Computed values

With PBEsol on HSE06 bands+SOC, we obtain for trigonal GaBPSb (P3m1, #156) (+3% biaxial strain in the (0001) plane) an electron mobility at 300 K (mean over directions) of 785.4 cm²/(V s), an electron mobility at 300 K (in the strained plane, on average) of 1120 cm²/(V s), an electron mobility at 300 K (normal to the strained plane) of 116.5 cm²/(V s), a hole mobility at 300 K (mean over directions) of 1519 cm²/(V s), a hole mobility at 300 K (in the strained plane, on average) of 1942 cm²/(V s) and a hole mobility at 300 K (normal to the strained plane) of 672.0 cm²/(V s).

Calculations on rock-salt strontium sulfide with PBEsol on HSE06 bands+SOC yield an electron mobility at 300 K (mean over directions) of 55.69 cm²/(V s).

Calculations on trigonal AlBPSb (P3m1, #156) with PBEsol on HSE06 bands+SOC yield an electron mobility at 300 K (mean over directions) of 634.4 cm²/(V s), an electron mobility at 300 K (in the basal plane) of 565.5 cm²/(V s), an electron mobility at 300 K (along c) of 772.0 cm²/(V s), an electron mobility at 300 K (along the stress) of 772.0 cm²/(V s), an electron mobility at 300 K (across the stress, on average) of 565.5 cm²/(V s) and a hole mobility at 300 K (mean over directions) of 1153 cm²/(V s).

Measurements on unstrained AlAs (F-43m) find a hole mobility of 100 cm²/(V s) (approximate). Measurements on unstrained AlAs (cubic, F-43m) find an electron mobility of 180 cm²/(V s) (300 K). With PBEsol on HSE06 bands+SOC, we obtain for zinc-blende AlAs (F-43m) (-2.4% biaxial strain in the (110) plane) an electron mobility at 300 K (mean over directions) of 491.0 cm²/(V s), an electron mobility at 300 K (in the strained plane, on average) of 302.2 cm²/(V s), an electron mobility at 300 K (normal to the strained plane) of 868.6 cm²/(V s), a hole mobility at 300 K (mean over directions) of 388.3 cm²/(V s), a hole mobility at 300 K (in the strained plane, on average) of 526.6 cm²/(V s) and a hole mobility at 300 K (normal to the strained plane) of 111.8 cm²/(V s).

With PBEsol on HSE06 bands+SOC, we obtain for cubic HfPtSi (F-43m, #216) (-1.2% biaxial strain in the (001) plane) an electron mobility at 300 K (mean over directions) of 56.84 cm²/(V s), an electron mobility at 300 K (in the strained plane, on average) of 53.88 cm²/(V s), an electron mobility at 300 K (normal to the strained plane) of 62.77 cm²/(V s), a hole mobility at 300 K (mean over directions) of 163.7 cm²/(V s), a hole mobility at 300 K (in the strained plane, on average) of 172.9 cm²/(V s) and a hole mobility at 300 K (normal to the strained plane) of 145.2 cm²/(V s).

Calculations on B1 calcium selenide (+2% uniaxial strain along [001]) with PBEsol on HSE06 bands+SOC yield an electron mobility at 300 K (mean over directions) of 68.56 cm²/(V s), an electron mobility at 300 K (along the stress) of 69.18 cm²/(V s), an electron mobility at 300 K (across the stress, on average) of 68.25 cm²/(V s), a hole mobility at 300 K (mean over directions) of 41.25 cm²/(V s), a hole mobility at 300 K (along the stress) of 37.23 cm²/(V s) and a hole mobility at 300 K (across the stress, on average) of 43.26 cm²/(V s).

With PBEsol on HSE06 bands+SOC, we obtain for tetragonal ordered AlP0.5Sb0.5 (P-4m2, #115) (+0.75% uniaxial strain along [001]) (remark: doubtful) an electron mobility at 300 K (mean over directions) of 641.8 cm²/(V s), an electron mobility at 300 K (along the stress) of 895.0 cm²/(V s), an electron mobility at 300 K (across the stress, on average) of 515.1 cm²/(V s), a hole mobility at 300 K (mean over directions) of 660.8 cm²/(V s) and a hole mobility at 300 K (along the stress) of 439.2 cm²/(V s).

With PBEsol on HSE06 bands+SOC, we obtain for rhombohedral ordered Ge0.5Si0.5C (R3m, #160) (-1.2% biaxial strain in the (11-20) plane) (remark: doubtful) an electron mobility at 300 K (mean over directions) of 818.4 cm²/(V s), an electron mobility at 300 K (in the strained plane, on average) of 847.4 cm²/(V s), an electron mobility at 300 K (normal to the strained plane) of 760.6 cm²/(V s), a hole mobility at 300 K (mean over directions) of 469.8 cm²/(V s), a hole mobility at 300 K (in the strained plane, on average) of 528.1 cm²/(V s) and a hole mobility at 300 K (normal to the strained plane) of 353.2 cm²/(V s).

Experimentally, AlSb (F-43m) has a hole mobility of 450 cm²/(V s) (8.9e+14 carriers per cm³, 295 K, Hall mobility, room-temperature Hall measurement). Experimentally, unstrained AlSb (F-43m) has an electron mobility of 200 cm²/(V s) (295 K, Hall mobility). With PBEsol on HSE06 bands+SOC, we obtain for zinc-blende aluminum antimonide (+2.25% uniaxial strain along [111]) an electron mobility at 300 K (mean over directions) of 216.2 cm²/(V s), an electron mobility at 300 K (along the stress) of 320.5 cm²/(V s), an electron mobility at 300 K (across the stress, on average) of 164.1 cm²/(V s), a hole mobility at 300 K (mean over directions) of 948.4 cm²/(V s), a hole mobility at 300 K (along the stress) of 294.8 cm²/(V s) and a hole mobility at 300 K (across the stress, on average) of 1275 cm²/(V s).

With PBEsol on HSE06 bands+SOC, we obtain for trigonal In2AlN3 (P-3m1, #164) an electron mobility at 300 K (mean over directions) of 1318 cm²/(V s), an electron mobility at 300 K (in the basal plane) of 1271 cm²/(V s), an electron mobility at 300 K (along c) of 1411 cm²/(V s), an electron mobility at 300 K (along the stress) of 1411 cm²/(V s), an electron mobility at 300 K (across the stress, on average) of 1271 cm²/(V s) and a hole mobility at 300 K (mean over directions) of 71.07 cm²/(V s).

Experiment gives Ga0.5Al0.5N (alloy, P63mc) an electron mobility of 74 cm²/(V s) (film, 4.4e+18 carriers per cm³, n-type, Si-In co-doped). Experiment gives Ga0.5Al0.5N (alloy, wurtzite, P63mc) a hole mobility of 2.7 cm²/(V s) (film, 2.2e+17 carriers per cm³, p-type, Mg-doped, on AlN/sapphire template). Calculations on rhombohedral ordered Ga0.5Al0.5N (R3m, #160) (-0.8% biaxial strain in the (0001) plane) with PBEsol on HSE06 bands+SOC yield an electron mobility at 300 K (mean over directions) of 1216 cm²/(V s), an electron mobility at 300 K (in the strained plane, on average) of 1173 cm²/(V s), an electron mobility at 300 K (normal to the strained plane) of 1303 cm²/(V s), a hole mobility at 300 K (mean over directions) of 60.99 cm²/(V s), a hole mobility at 300 K (in the strained plane, on average) of 83.85 cm²/(V s) and a hole mobility at 300 K (normal to the strained plane) of 15.27 cm²/(V s).

Calculations on tetragonal Sc2AlN3 (I4/mmm, #139) (+4.5% uniaxial strain along [001]) with PBEsol on HSE06 bands+SOC yield an electron mobility at 300 K (mean over directions) of 358.4 cm²/(V s), an electron mobility at 300 K (along the stress) of 44.92 cm²/(V s), an electron mobility at 300 K (across the stress, on average) of 515.1 cm²/(V s), a hole mobility at 300 K (mean over directions) of 215.9 cm²/(V s), a hole mobility at 300 K (along the stress) of 96.14 cm²/(V s) and a hole mobility at 300 K (across the stress, on average) of 275.8 cm²/(V s).

Calculations on rhombohedral strontium nitride hydride (R-3m, #166) with PBEsol on HSE06 bands+SOC yield an electron mobility at 300 K (mean over directions) of 64.79 cm²/(V s), an electron mobility at 300 K (in the basal plane) of 66.93 cm²/(V s), an electron mobility at 300 K (along c) of 60.49 cm²/(V s), an electron mobility at 300 K (along the stress) of 66.93 cm²/(V s) and an electron mobility at 300 K (across the stress, on average) of 63.71 cm²/(V s).

With PBEsol on HSE06 bands+SOC, we obtain for Mg3ZnO4 (P4/mmm) (-2.4% biaxial strain in the (001) plane) an electron mobility at 300 K (mean over directions) of 217.3 cm²/(V s), an electron mobility at 300 K (in the strained plane, on average) of 233.4 cm²/(V s) and an electron mobility at 300 K (normal to the strained plane) of 185.0 cm²/(V s).

In experiments on unstrained InN (wurtzite, P63mc), the electron mobility is 3200 cm²/(V s) and the hole mobility is 30 cm²/(V s) (300 K). With PBEsol on HSE06 bands+SOC, we obtain for wurtzite indium nitride (+1.5% biaxial strain in the (0001) plane) an electron mobility at 300 K (mean over directions) of 5119 cm²/(V s), an electron mobility at 300 K (in the strained plane, on average) of 5560 cm²/(V s), an electron mobility at 300 K (normal to the strained plane) of 4237 cm²/(V s), a hole mobility at 300 K (mean over directions) of 61.46 cm²/(V s), a hole mobility at 300 K (in the strained plane, on average) of 46.57 cm²/(V s) and a hole mobility at 300 K (normal to the strained plane) of 91.24 cm²/(V s).

Experimentally, ZnTe (F-43m) has a hole mobility of 0.01 m²/(V s) (300 K, p-type). Experimentally, unstrained ZnTe (zincblende, F-43m) has an electron mobility of 340 cm²/(V s) (300 K). Calculations on ZnTe (F-43m) (-0.5% biaxial strain in the (110) plane) with PBEsol on HSE06 bands+SOC yield an electron mobility at 300 K (mean over directions) of 1450 cm²/(V s), an electron mobility at 300 K (in the strained plane, on average) of 1440 cm²/(V s), an electron mobility at 300 K (normal to the strained plane) of 1469 cm²/(V s), a hole mobility at 300 K (mean over directions) of 190.4 cm²/(V s), a hole mobility at 300 K (in the strained plane, on average) of 218.3 cm²/(V s) and a hole mobility at 300 K (normal to the strained plane) of 134.5 cm²/(V s).

Experimentally, Al0.5In0.5P (alloy, F-43m) has an electron mobility of 400 cm²/(V s) (1e+17 carriers per cm³, 300 K, n-type, Se-doped). With PBEsol on HSE06 bands+SOC, we obtain for InAlP2 (P3m1) an electron mobility at 300 K (mean over directions) of 158.8 cm²/(V s), an electron mobility at 300 K (in the basal plane) of 158.6 cm²/(V s), an electron mobility at 300 K (along c) of 159.1 cm²/(V s), an electron mobility at 300 K (in the strained plane, on average) of 158.6 cm²/(V s), an electron mobility at 300 K (normal to the strained plane) of 159.1 cm²/(V s) and a hole mobility at 300 K (mean over directions) of 147.1 cm²/(V s).

With PBEsol on HSE06 bands+SOC, we obtain for trigonal AlBN2 (P3m1, #156) an electron mobility at 300 K (mean over directions) of 136.6 cm²/(V s), an electron mobility at 300 K (in the basal plane) of 97.36 cm²/(V s), an electron mobility at 300 K (along c) of 215.1 cm²/(V s), an electron mobility at 300 K (along the stress) of 97.36 cm²/(V s) and an electron mobility at 300 K (across the stress, on average) of 156.2 cm²/(V s).

With PBEsol on HSE06 bands+SOC, we obtain for trigonal BaAlGeH (P3m1, #156) an electron mobility at 300 K (mean over directions) of 132.8 cm²/(V s), an electron mobility at 300 K (in the basal plane) of 175.4 cm²/(V s), an electron mobility at 300 K (along c) of 47.50 cm²/(V s), an electron mobility at 300 K (in the strained plane, on average) of 175.4 cm²/(V s), an electron mobility at 300 K (normal to the strained plane) of 47.50 cm²/(V s) and a hole mobility at 300 K (mean over directions) of 164.0 cm²/(V s).

In the lab, Ga0.5In0.5P (alloy, F-43m) shows an electron mobility of 3000 cm²/(V s) (2e+15 carriers per cm³, 300 K, n-type, undoped), an electron mobility of 3000 cm²/(V s) (2e+15 carriers per cm³, 300 K, undoped, n-type) and a hole mobility of 40 cm²/(V s) (1e+18 carriers per cm³, 300 K, p-type, Zn-doped). Calculations on InGaP2 (P3m1) with PBEsol on HSE06 bands+SOC yield an electron mobility at 300 K (mean over directions) of 1950 cm²/(V s), an electron mobility at 300 K (in the basal plane) of 2171 cm²/(V s), an electron mobility at 300 K (along c) of 1508 cm²/(V s), an electron mobility at 300 K (along the stress) of 1508 cm²/(V s), an electron mobility at 300 K (across the stress, on average) of 2171 cm²/(V s) and a hole mobility at 300 K (mean over directions) of 175.9 cm²/(V s).

Experimentally, ZnGeN2 (alloy, P63mc) has an electron mobility of 17 cm²/(V s) (film, 295 K, Hall mobility, Hall effect). Experimentally, ZnGeN2 (phase not stated) has an electron mobility of 17 cm²/(V s) (highest obtained, unintentionally n-type, defective film on sapphire) and an electron mobility of 17 cm²/(V s) (298 K, Hall mobility, highest among MOCVD films on sapphire, unintentional n-type 2e18-2e19 cm-3). Calculations on rhombohedral zinc germanium nitride (R-3m, #166) with PBEsol on HSE06 bands+SOC (remark: doubtful) yield an electron mobility at 300 K (mean over directions) of 219.2 cm²/(V s), an electron mobility at 300 K (in the basal plane) of 234.4 cm²/(V s), an electron mobility at 300 K (along c) of 188.7 cm²/(V s), a hole mobility at 300 K (mean over directions) of 64.83 cm²/(V s), a hole mobility at 300 K (in the basal plane) of 51.73 cm²/(V s) and a hole mobility at 300 K (along c) of 91.03 cm²/(V s).

Calculations on rock-salt CaS (Fm-3m) (at 4 GPa) with PBEsol on HSE06 bands+SOC yield an electron mobility at 300 K (mean over directions) of 105.2 cm²/(V s) and a hole mobility at 300 K (mean over directions) of 48.11 cm²/(V s).

With PBEsol on HSE06 bands+SOC, we obtain for cubic boron arsenide (at 12 GPa) an electron mobility at 300 K (mean over directions) of 1464 cm²/(V s) and a hole mobility at 300 K (mean over directions) of 2058 cm²/(V s).

With PBEsol on HSE06 bands+SOC, we obtain for B3 beryllium selenide (at 10 GPa) an electron mobility at 300 K (mean over directions) of 1019 cm²/(V s) and a hole mobility at 300 K (mean over directions) of 492.6 cm²/(V s).